Within HSE06 hybrid DFT, Na6ZnF8 [Fm-3m] is found to have a computed min. direct gap of 7.41 eV and a computed band gap including spin-orbit coupling of 7.41 eV.

Y3TaO7 [C2221] was studied in HSE06 hybrid DFT, where its computed min. direct gap equals 5.43 eV and its computed band gap including spin-orbit coupling equals 5.13 eV.

Within HSEsol, diopside (CaMgSi2O6) [C2/c] is found to have a computed min. direct gap of 7.03 eV.

Al1 F1 Se5 Sn2 [#12] was studied in r²SCAN+rVV10, where its computed min. direct gap equals 1.22 eV.

rubidium tellurate [#12] was studied in HSE06 hybrid DFT, where its computed min. direct gap equals 4.74 eV, its computed band gap including spin-orbit coupling equals 4.61 eV and its computed Eg^dir (with SOC) equals 4.75 eV.

H6 Ir1 Nd1 [#166] was studied in r2SCAN meta-GGA (remark: 4f levels left out), where its computed min. direct gap equals 3.27 eV, its computed band gap including spin-orbit coupling equals 2.31 eV and its computed Eg^dir (with SOC) equals 3.03 eV.

Within HSE06 hybrid DFT, F9 O3 V4 [#1] is found to have a computed min. direct gap of 2.82 eV.

Within HSE06 hybrid DFT, gamma-magnesium hydride [#60] is found to have a computed min. direct gap of 4.88 eV and a computed band gap including spin-orbit coupling of 4.73 eV.

Experimentally, Tl4PbTe3 (I4/mcm) has a band gap of 0.19 eV (tetragonal, single crystal, ellipsometry / UV-vis diffuse reflectance). Within r²SCANh, Tl4PbTe3 [I4/mcm] is found to have a computed min. direct gap of 0.75 eV.

Within r²SCAN+U, copper(II) hexafluorotitanate [#15] is found to have a computed min. direct gap of 2.99 eV.

C12H30Cl2N2NiO6 [#2] was studied in HSE06 hybrid DFT, where its computed min. direct gap equals 5.98 eV.

Experiment gives LaVO4 (monoclinic monazite, P21/c) a band gap of 3.4 eV (powder, 300 K, diffuse reflectance). tetragonal lanthanum vanadate [#141] was studied in HSE06 hybrid DFT, where its computed min. direct gap equals 4.61 eV and its computed band gap including spin-orbit coupling equals 4.58 eV.